First-principles data

Ta2W3N5 in Amm2 (+1% biaxial strain in the (001) plane) was studied in DFT-PBEsol, where its computed band gap equals 0.0 eV. Within r2SCAN+U, BaMgCrF7 in P21/c is found to have a mean electron effective mass of 19.00 m_e. CaCu4Zn2 in I4/mmm was studied in HISS, where its computed band gap equals 0.0 eV. Within DFT-r2SCAN, Cs2KTiF6 in Fm-3m, no. 225 is found to have a volume of 19 Å³/atom. Experiment gives it a volume of 18.93 Å³/atom (diffraction). Within r2SCAN+U, BaSr6Bi3Fe3O16 in I4mm is found to have a states at Fermi level with spin-orbit coupling of 0.14 per eV per atom. Within DFT-PBEsol, GeHfO3 in Pm-3m, no. 221 is found to have an onset of strong absorption (10 per μm) of 2.502 eV, a reflectance at 589 nm of 29.64 %, a refractive index at 589 nm of 3.363, an extinction coefficient at 589 nm of 0.285, a refractive index at 193 nm of 1.290 and an extinction coefficient at 193 nm of 1.484. Within DFT-r2SCAN, Co5Ir in Amm2, no. 38 is found to have a nearest neighbours (Co–Co) of 2.42 Å and a nearest neighbours (Co–Ir) of 2.52 Å. K2Y2NpS6 in C2/m, no. 12 was studied in r2SCAN+rVV10, where its energy above hull equals 15 meV/atom, its cohesive energy equals 5.18 eV/atom, its density equals 3.72 g/cm³ and its formation energy with spin-orbit coupling equals -2.092 eV/atom. MgGa2Se4 in R-3m was studied in DFT (LDA), where its lowest optical phonon at the zone centre (negative if imaginary) equals 33.43 cm⁻¹. InCrNbO7 in P-1, no. 2 was studied in r2SCAN+rVV10, where its bulk modulus equals 41 GPa. SrCu2O2 in I4_1/amd, no. 141 (under biaxial strain of +1.5% in the (001) plane, other dimensions fixed) was studied in DFT-r2SCAN, where its energy relative to the unstrained cell equals 2.485 meV/atom and its mean in-plane stress, positive in tension equals 2.088 GPa. Within DFT-r2SCAN, Gd3CuSnS7 in P6_3, no. 173 is found to have a gap slope with pressure of 29.6 meV/GPa, a computed gap slope with log volume of -1.80 eV, a computed least direct gap slope with log volume of -1.83 eV, a log moment slope with log volume of 0.02 and a hydrostatic bulk modulus of 60.7 GPa. Mg5ZnIn in P4/mmm, no. 123 was studied in DFT-r2SCAN, where its field gradient Vzz (Zn) equals 2.86 ×10²¹ V/m², its field gradient's asymmetry (Zn) equals 0.00, its quadrupole coupling size (Zn) equals 8.44 MHz, its highest NQR line (Zn) equals 2.53 MHz, its field gradient Vzz (In) equals 5.69 ×10²¹ V/m² and its field gradient's asymmetry (In) equals 0.00. Within DFT-r2SCAN, VAg8 in I4/mmm, no. 139 (↑↓↑↓ spin stacking of (110) planes) is found to have a computed band gap of 0.0 eV. ZrSiTe4 in Cmc21 (at 300 K) was studied in r2SCAN+rVV10, where its median speed (heat carriers along the worst direction) equals 1.2 km/s and its median lifetime (heat carriers along the worst direction) equals 82 ps. Within DFT-r2SCAN, La8IrRuZn6 in Cmmm (at 3 GPa) is found to have a longest distance from Ru to its first shell of neighbours of 3.117 Å and a change in volume of -4.490 %. MnCdAl2 in I4/mmm, no. 139 was studied in DFT-r2SCAN, where its net magnetic moment equals 0.0 μB/atom. Within DFT-r2SCAN, 2H-YCuO2 (ε_[0001] = -1.6%, uniaxial) is found to have a computed smallest direct gap of 2.983 eV. Within r2SCAN+U, MgAlVO4 in Imma, no. 74 is found to have a field gradient Vzz (Mg) of 0.43 ×10²¹ V/m², a field gradient's asymmetry (Mg) of 0.39, a quadrupole coupling size (Mg) of 2.05 MHz, a highest NQR line (Mg) of 0.598 MHz, a field gradient Vzz (Al) of 0.32 ×10²¹ V/m² and a field gradient's asymmetry (Al) of 0.50. Within DFT-r2SCAN, Nb6Ni7 in R-3m, no. 166 is found to have a mean Bader charge (Nb) of 0.72 e and a mean Bader charge (Ni) of -0.61 e. Hf4NiSi in I422, no. 97 was studied in DFT-r2SCAN, where its states at the Fermi level per eV per atom of its element (Hf 5d) equals 1.11, its states at the Fermi level per eV per atom of its element (Ni 3d) equals 0.56 and its states at the Fermi level per eV per atom of its element (Si 3p) equals 0.24. Within r2SCAN+rVV10, C14H9F3N3 in P-1, no. 2 is found to have an energy above hull of 354 meV/atom, a cohesive energy of 5.21 eV/atom and a density of 1.57 g/cm³. Within DFT-r2SCAN, NdNiP in P6_3/mmc, no. 194 is found to have a superconducting temperature at other mu star without 4f moments (0.10) of 0.89 K and a superconducting temperature at other mu star without 4f moments (0.16) of 0.14 K. Within DFT-r2SCAN, Ca2Au3InGa4 in P-4m2, no. 115 (remark: metallic, and in good metals electrons carry most of the heat) is found to have a bulk over shear modulus of 3.27, a longitudinal sound speed of 3.60 km/s, a transverse sound speed of 1.68 km/s, a mean sound speed of 1.89 km/s, a Debye temperature of 205 K and a minimum lattice thermal conductivity of 0.51 W/(m K).